Calculated properties

Within r²SCAN+rVV10, zirconium titanium sulfide (Zr5Ti9S28) [C2/m] is found to have a volume per atom of 20.7 Å^3/atom. Within r²SCAN+rVV10, LiSGaF (LiSrGaF6) is found to have a volume per atom of 13.0 Å^3/atom. Within DFT-PBE, Ta3MoN4 [P-6m2] is found to have a volume per atom of 10.7 Å^3/atom. Within DFT-PBEsol, cubic potassium bismuthide [Fm-3m] is found to have a volume per atom of 39.1 Å^3/atom. In experiments on K3Bi (P63/mmc), the volume is 45.17 Å³/atom (diffraction). cubic titanium hydride was studied in DFT-PBE, where its volume per atom equals 7.2 Å^3/atom. In the lab, TiH2 (Fm-3m) shows a volume of 7.42 Å³/atom (diffraction). c-boron phosphide was studied in PET-OMat-S (machine-learned potential), where its volume per atom equals 11.7 Å^3/atom. Experimentally, it has a volume of 11.77 Å³/atom (diffraction). Within DFT-PBE, zinc-blende ZnS [F-43m] (+1% equibiaxial strain in (001)) is found to have a volume per atom of 20.3 Å^3/atom. Experimentally, unstrained ZnS (F-43m) has a volume of 19.09 Å³/atom (diffraction). CsWO3F [Pmn21] was studied in DFT-r2SCAN, where its volume per atom equals 16.8 Å^3/atom. Within PET-OMat-S (machine-learned potential), tetragonal zirconia (uniaxial strain ∥ [110]: +2%) is found to have a volume per atom of 11.7 Å^3/atom. When unstrained ZrO2 (P42/nmc) is measured, the volume is 11.13 Å³/atom (diffraction). intermetallic Na2InSn [Pmmm] was studied in DFT-PBEsol, where its volume per atom equals 25.4 Å^3/atom. YThTe4I [Amm2] was studied in r²SCAN+rVV10, where its volume per atom equals 34.6 Å^3/atom. Within GFN1-xTB (tight binding), zinc-blende aluminum arsenide [F-43m] is found to have a volume per atom of 21.7 Å^3/atom. Experiment gives AlAs (F-43m) a volume of 22.67 Å³/atom (diffraction). EuCu4Al8 [I4/mmm] was studied in DFT-r2SCAN, where its volume per atom equals 15.2 Å^3/atom. intermetallic SrHg2Sn2 [I4/mmm] was studied in DFT-r2SCAN, where its volume per atom equals 28.5 Å^3/atom. Within r²SCAN+D4, Ti4O2N3F3 [P1] is found to have a volume per atom of 10.0 Å^3/atom. tantalum niobium molybdenum phosphide (TaNbMoP3) [P-6] was studied in DFT-PBEsol, where its volume per atom equals 15.0 Å^3/atom. Within DFT (LDA), Heusler ScNi2Sn [Fm-3m] is found to have a volume per atom of 14.2 Å^3/atom. In experiments on it, the volume is 15.10 Å³/atom (diffraction). Within DFT-PBE, AlB2-type ZrB2 [P6/mmm] is found to have a volume per atom of 10.2 Å^3/atom. Experimentally, ZrB2 (P6/mmm) has a volume of 10.18 Å³/atom (diffraction). Within DFT-r2SCAN, rubidium lithium antimonide (RbLi2Sb) [Pmmn] is found to have a volume per atom of 29.7 Å^3/atom. Within MACE-MPA-0 (machine-learned potential), TiRuNiAl [P4mm] is found to have a volume per atom of 13.5 Å^3/atom. Within DFT-HSE06, K2LuScS4 [P2/m] is found to have a volume per atom of 24.0 Å^3/atom. BN [Fmm2] was studied in DFT (LDA), where its volume per atom equals 8.7 Å^3/atom. Measurements on BN (F-43m) find a volume of 5.91 Å³/atom (diffraction). Within optB86b-vdW, indium zirconium iodide (In2ZrI6) [I4/m] is found to have a volume per atom of 38.6 Å^3/atom. titanium monoselenide [I41md] was studied in DFT-r2SCAN, where its volume per atom equals 17.1 Å^3/atom. Experimentally, TiSe (P63/mmc) has a volume of 17.06 Å³/atom (diffraction). Within DFT-PBE, NaCl-type sodium iodide is found to have a volume per atom of 34.9 Å^3/atom. As measured, NaI (Fm-3m) has a volume of 33.90 Å³/atom (diffraction). Within DFT-r2SCAN, infinite-layer CaCuO2 (P = 20 GPa) is found to have a volume per atom of 10.3 Å^3/atom. barium cyanamide [R3m] was studied in DFT-r2SCAN, where its volume per atom equals 20.3 Å^3/atom. Cs2SiAs2 [Ibam] was studied in DFT-r2SCAN, where its volume per atom equals 36.2 Å^3/atom. In experiments on it, the volume is 35.06 Å³/atom (diffraction). Within r²SCAN+rVV10, Th3U2Pd2Pt13 [C2/m] is found to have a volume per atom of 18.2 Å^3/atom. intermetallic FeRh3 [I4/mmm] was studied in DFT-r2SCAN, where its volume per atom equals 13.5 Å^3/atom. Within DFT-r2SCAN, intermetallic Ti3WRu4 [Im-3m] is found to have a volume per atom of 14.5 Å^3/atom. MnNiSi [F-43m] was studied in DFT-PBE, where its volume per atom equals 13.5 Å^3/atom.